BaMg4Zn in Pmma, (101) surface, ending in Ba over Mg by r²SCAN -> WF 2.62 eV
Rb2AsOF5 in I4mm, +1% biaxial strain in the (110) plane, other dimensions held by GGA-PBEsol -> lowest optical phonon frequency at Γ (imaginary shown as negative) 36.07 cm-1, relative permittivity εr (electronic contribution, averaged over directions) 2.106, zero-frequency electronic refractive index (directional average) 1.451
monolayer WSe2 on Ti(10-11) by r²SCAN+rVV10 -> work of separation without relaxation 1.741 J m-2, out-of-plane spacing between the 2D layer and the electrode 2.061 Å, contact work function 4.129 eV, change in vacuum level upon adsorption of the 2D material 0.106 eV
FrBa2Ni2F9 in R3m by r²SCAN+U -> electron occupation of the 5p subshell per barium atom 6.0, occupied Ba 5p band centre relative to the VBM -10.04 eV, electron occupation of the 3d subshell per nickel atom 8.2, occupied Ni 3d band centre relative to the VBM -1.63 eV, electron occupation of the 2p subshell per fluorine atom 5.8, occupied F 2p band centre relative to the VBM -2.42 eV
amorphous Ta0.95Si0.05O2.48 by r²SCAN+rVV10 (remark: a learned potential made the glass; this method failed its lab check; its conductivities tend to be low) -> Allen–Feldman thermal conductivity κAF at room temperature 0.635 W/mK, thermal diffusivity α at room temperature 0.296 mm²/s
AuRbCs3 in Cmcm by r²SCAN+rVV10 -> average volume of cesium atoms by Bader partitioning 72.1 Å³, average volume of rubidium atoms by Bader partitioning 118.1 Å³, average volume of gold atoms by Bader partitioning 59.0 Å³
Ca2RhRuO6 in P21/c by r²SCAN -> Vzz(Ru) -2.10 ×10²¹ V/m², electric field gradient asymmetry η at the ruthenium nucleus 0.42, magnitude of the Ru quadrupole coupling constant 23.4 MHz, max. NQR freq. (Ru) 6.78 MHz
Ge3PO4F3 in R3 by r²SCAN -> powder SHG coefficient 0.53 pm/V, maximum second-order NLO coefficient d for co-polarized fundamental and SH waves 0.72 pm/V, nonlinear optical Miller delta δM 0.064 pm/V
Ir4LaSe8 in R-3m by r²SCAN -> average volume of lanthanum atoms by Bader partitioning 21.5 Å³, average volume of iridium atoms by Bader partitioning 18.0 Å³, average volume of selenium atoms by Bader partitioning 26.7 Å³
RbPrC2O6 in C2/c by r²SCAN (remark: 4f levels left out) -> convex hull distance ΔE_hull 0.0 meV atom⁻¹, ρ_calc 3.91 g/cm^3
BaP3 in C2/m, substitutional Si on the P site, site 4i at 0.41 0 0.02, in the growth that favours it most by r²SCAN+rVV10 with HSE06 band edges -> ΔHf (EF = E_VBM + Eg/2) 1.22 eV
Co4Fe3Ni in P-4m2, at 6 GPa by LDA (remark: doubtful) -> near-Fermi-level density of states (DOS, window half-width ≈ 0.2 eV) 1.675 states/eV per atom, DOS spin polarization near EF 4.01 %, max. atomic spin moment ms 1.436 μB, E_MCA (positive: easy axis, negative: easy plane) -0.011 meV atom⁻¹, magnetocrystalline anisotropy constant K (K > 0 for an easy axis) -0.176 MJ/m³, orbital magnetic moment of the most magnetic element 0.044 μB
BiBa3 in P21/m by r²SCAN+rVV10 -> enthalpy of formation -0.68 eV/atom
chalcopyrite InCuS2 in I-42d by r²SCAN + spin-orbit coupling (remark: The undoped crystal's own electrons and holes change the coefficient by 10 μV/K or more up to 10¹⁹ per cm³ at 600 K and up to 10²⁰ at 900 K, and the second set's often at heavier doping and lower temperature too. Those values, of which some even have their sign reversed, hang on the gap, and on giving electrons and holes the same relaxation time. r2SCAN usually makes a gap too narrow. HSE06 gives these bands a gap of 1.19 eV) -> intrinsic Seebeck coefficient at room temperature with DOS scattering -522 μV K⁻¹, intrinsic Seebeck coefficient at 600 K with DOS scattering -234 μV K⁻¹, intrinsic Seebeck coefficient at 900 K with DOS scattering -148 μV K⁻¹
Ag2Ca3Ge3 in Cmcm by r²SCAN -> D(EF) 0.37 per eV per atom
baddeleyite-type NbNO by LDA -> theoretical band gap 1.59 eV [experiment: NbNO (P21/c): band gap = 2.1 eV (film)]
Mg3Nb6O11 in P-3m1 by r²SCAN+rVV10 -> mean atomic volume 11.8 Å³ per atom [experiment: volume = 11.80 Å³/atom (diffraction)]
GaLuO in C2/c by r²SCAN -> total magnetic moment per atom 0.00 μ_B/atom
TaLuO4 in I41/a, Ta interstitial by r²SCAN with HSE06 band edges (remark: further charges may be stable; From another starting structure this defect rearranged the whole cell, so a lower form exists, its energies are upper limits, and its levels may be wrong) -> ZPL position for hole capture by a center of charge +3 3.43 eV, relaxation energy E_rel (hole capture, initial charge +3) 1.28 eV, peak photon energy emitted if hole capture by the +3 charge state is radiative 2.14 eV, emission bandwidth at room temperature for hole capture by a center of charge +3 0.77 eV
Zn3CdS3Te in Cm by Stillinger-Weber (force field) -> bulk modulus B 81 GPa
In6Pd5 in Immm by r²SCAN -> average volume of palladium atoms by Bader partitioning 19.0 Å³, average volume of indium atoms by Bader partitioning 18.2 Å³
Bi2LuNaO6 in R3 by SevenNet-0 (machine-learned potential) -> C44 36.36 GPa, Poisson's ratio νH in the Hill approximation 0.309, longitudinal sound speed in the polycrystalline material 4.090 km/s, S-wave velocity of the polycrystalline material 2.151 km/s, Debye temperature (elastic) 289.6 K
Ca3Sc2Si3O12 in Ia-3d by r²SCAN -> frequency of the strongest IR mode 814 cm-1, maximum IR mode intensity 4863 km/mol, total IR intensity 17206 km/mol, wavenumber of the highest-lying longitudinal polar phonon 982 cm-1
GaCo3Pr3 in Cmcm by r²SCAN+DMFT at 600 K with a fixed double counting (remark: 4f levels left out) -> magnetic-ion character at the poorer band edge in DMFT, set to 0 if gapless or if a wide band determines the gap 0.00 %
In2ZnCu2S5 in Cm, small electron polaron by r²SCAN (remark: no self-trapped carrier was found) -> E_trap 0.00 eV
In2PdMg5 in I4/mmm by r²SCAN -> L* 92, color coordinate a* 0.00, CIELAB b* (+ yellow, − blue) 2, CIELAB chroma 2
TcCs2Br4Cl2 in C2/m by r²SCAN+rVV10 -> enthalpy of formation -1.48 eV/atom
Sr5Sb2OTe in P4/mmm by HSE -> lowest optical phonon frequency at Γ (imaginary shown as negative) 40.11 cm-1
InCo4BaO7 (010) surface in P1, terminated by Co over O and Co2O3, from the bulk band edges by r²SCAN+U -> surface electron affinity 4.41 eV
triclinic SmBO3 by r²SCAN shifted to the HSE06 gap -> static refractive index n(0) 1.81, electronic dielectric constant 3.28, refractive index at 589 nm 1.83, optical birefringence (λ → ∞) 0.103, optical birefringence at 589 nm 0.108, Abbe's number 59
Zn2Ag4Ca in I4/mmm by r²SCAN -> D(EF) 0.36 per eV per atom
SnHgTl2Se4 in I-42m by r²SCAN+rVV10 -> bulk modulus B 31 GPa